Computed values

1. hcp Ru (space group P63/mmc): PBEsol K$_{0}$ 350 GPa; vs observed: bulk modulus = 320.8 GPa (298 K, isothermal)
2. Ag$_{2}$MgO$_{2}$ (space group P4$_{1}$2$_{1}$2, #92): HSE06 mean atomic volume 14 Å^3/atom
3. GaBAsSb (space group R3m, #160), +2.4% biaxial (0001) strain at constant perpendicular cell length: PBEsol min. optical phonon freq. at Γ (imag. as negative) 71.06 cm^-1
4. LuRh$_{3}$B$_{2}$ (space group P6/mmm, #191): PBEsol total magnetic moment per atom 0.0 μB per atom
5. BaCd$_{3}$F$_{8}$ (space group Pm-3m, #221): LDA mean high-frequency relative permittivity 2.842, n$_{avg}$ (long-wavelength limit, mean over directions) 1.686, birefringence (n$_{e}$ − n$_{o}$) 0.000
6. BaMgCoIn$_{4}$ (space group P4/mmm, #123): r2SCAN magnetisation μ$_{0M}$ 0.00 T, absolute value of the spin polarization at E$_{F}$ 0.0 %
7. hcp Re (space group P6$_{3}$/mmc, #194), under biaxial strain of +2.4% in the (0001) plane: AM05 c-axis resistivity–mean free path product 4.785 10⁻¹⁶ Ω m², total energy per atom referenced to zero strain 36.68 meV atom⁻¹, average in-plane normal stress (+ tensile, − compressive) 16.35 GPa
8. chalcopyrite AgAlS2 (space group I-42d): PBEsol density 3.996 g cm⁻³, average distance from each atom to its closest neighbor 2.324 Å, length of lattice vector a 5.627 Å, c 10.45 Å, mean bond length at the Ag site for 4-fold coordination 2.509 Å; vs observed: density = 3.94 g/cm³ (chalcopyrite), a = 5.707, c = 10.28 Å (chalcopyrite, 298 K)
9. Si (space group Ia-3): r2SCAN density 2.54 g cm⁻³, energy relative to competing phases 187 meV atom⁻¹, N(E$_{F}$) 0.04 per eV per atom; vs observed: density = 2.559 g/cm³ (Si-III (gamma), cubic, metastable, after pressure release)
10. FeCrI$_{2}$F$_{2}$ (space group Pmna, #53): r2SCAN+U max. AM spin splitting 0.36 eV, mean altermagnetic spin-splitting energy ⟨ΔE⟩ 0.137 eV, altermagnetic (AM) stabilisation energy ΔE = min(E$_{non}$-AM) − min(E$_{AM}$) 4.3 meV per magnetic atom
11. Mo2AsP (space group P-6m2): PBEsol min. optical phonon freq. at Γ (imag. as negative) 193.7 cm^-1, phonon-induced electrical resistivity parallel to the basal plane at 300 K 14.55 μΩ cm, phonon-induced electrical resistivity in the c direction at 300 K 9.682 μΩ cm, λ$_{e}$-ph 0.274, electron mean free path at 300 K 9.244 nm
12. ScCuSn(10-12) surface (space group P6$_{3}$mc, #186): PET-MAD MLIP transition-state energy for H$_{2}$ dissociation on MLIP-relaxed structures -0.24 eV, MLIP molecular adsorption energy of H$_{2}$ (MLIP-relaxed structures) -0.31 eV, MLIP energy of adjacent coadsorbed H$_{2}$ fragments (MLIP-relaxed structures) -1.32 eV
13. TcO$_{3}$ (space group P6/mmm, #191), double counting: following, kelvin: 600: PBEsol+DMFT at 600 K magnetic-ion character at the poorer band edge in DMFT, set to 0 if gapless or if a wide band determines the gap 0.0 %
14. half-Heusler LiCdN (space group F-43m, #216): PBEsol density 5.923 g cm⁻³, average distance from each atom to its closest neighbor 2.299 Å, length of lattice vector a 5.308 Å, mean distance between the cadmium site and the 4 closest atoms 2.299 Å
15. Ca2AsCl (space group R-3m): PET-OMAD-S (machine-learned potential) min. optical phonon freq. at Γ (imag. as negative) 82.36 cm^-1
16. Rb$_{2}$V$_{2}$HCl$_{5}$ (space group Amm2, #38): r2SCAN+U+rVV10 density 3.13 g cm⁻³, energy relative to competing phases 23 meV atom⁻¹
17. CaBr2 (space group P21/c): r2SCAN+rVV10 mean atomic volume 29 Å^3/atom; vs observed: CaBr2 (Pnnm): volume = 32.74 Å³/atom (diffraction)
18. HfO2: the (−111) surface of monoclinic HfO2 with 1 C, 1 O and 2 H added, structure 26279b: PBEsol total energy change from the initial state -3.58 eV
19. Na$_{3}$SrAu (space group Cmcm, #63): r2SCAN+rVV10 mean atomic volume 35 Å^3/atom
20. WH2 (space group Fm-3m): r2SCAN mean atomic volume 7 Å^3/atom
21. LaZn$_{5}$ (space group P6/mmm, #191): PBEsol+D3(BJ) mean atomic volume 17 Å^3/atom; vs observed: volume = 18.36 Å³/atom (296 K, diffraction)
22. SrFe2O(BO3)2 (space group R-3): r2SCAN maximum local magnetic moment 3.54 μB, magnetisation μ$_{0M}$ 0.00 T, energy gain of the FM state over the most stable alternative spin configuration -230 meV per magnetic atom
23. Hg$_{2}$GeSe$_{4}$ (space group I-4, #82): r2SCAN density 6.89 g cm⁻³, energy relative to competing phases -9 meV atom⁻¹, cohesive energy of the solid 2.43 eV atom⁻¹; vs observed: density = 7.179 g/cm³ (tetragonal, low-temperature modification, calculated from X-ray cell)
24. Ir Σ5(310) GB with Ca: PBE grain-boundary energy γ$_{GB}$ -0.079 J/m^2, GB segregation energy -2.42 eV per solute, embrittlement potency 1.05 eV per solute, segregation energy of the most weakly bound solute -2.42 eV